Simulation summary

r2SCAN predicts that hexagonal Pt2GaSb [P-6m2] has a product of resistivity and electron mean free path along the least favourable axis of 17.2 ×10⁻¹⁶ Ω m². As measured, unstrained SrTiO3 (Pm-3m) has an electronic permittivity of 5.8 (powder, infrared reflectivity fit) and a refractive index of 2.3853 (at 640 nm). PBEsol+U gives cubic SrTiO3 [Pm-3m] (strained +3.38% in shear between [110] and [001]) an average ε_∞ of 5.638 and a zero-frequency electronic refractive index (directional average) of 2.374.